First-principles data

At the r2SCAN+U level, RbLiUCl5 (space group C2/c) shows a volume of 32.5 Å³/atom.
In the lab, MnO2 (Pnma) shows a volume of 9.85 Å³/atom (diffraction). According to r2SCAN+U, ramsdellite MnO2 (space group Pnma) has a volume of 10.0 Å³/atom.
According to r2SCAN+U, Sr3FeTc2O9 (space group P-3m1) has a volume of 12.2 Å³/atom.
Experiment gives unstrained Pt3Ag (Pm-3m) a volume of 14.83 Å³/atom (diffraction). According to LAK, L1₂-ordered Pt3Ag (uniaxially strained by -1% along [110]) has a volume of 16.6 Å³/atom.
At the r2SCAN+U level, CoPdRh2O6 (space group Cmmm) shows a volume of 10.9 Å³/atom.
According to PET-OMat-S (machine-learned potential), HfZrSi (space group P63/mmc) has a volume of 18.8 Å³/atom.
According to r2SCAN+rVV10, C18H18N4O8S2Zn (space group P-1) has a volume of 9.4 Å³/atom.
At the r²SCAN level, a random mixed crystal of V3Se3Te (space group C2/m) shows a volume of 20.6 Å³/atom.
According to r²SCAN, AgZnGaF6 (space group P-31c) has a volume of 13.6 Å³/atom.
At the PET-MAD-S 1.6 (machine-learned potential) level, Pd8TeSe (space group C2) (+2% biaxial strain in the (001) plane) shows a volume of 16.2 Å³/atom.
At the r²SCAN level, Sr2La2CuTi3O12 (space group P4/mmm) shows a volume of 12.6 Å³/atom.
At the GGA-PBEsol level, AgAlTiO4 (space group I-4) shows a volume of 14.9 Å³/atom.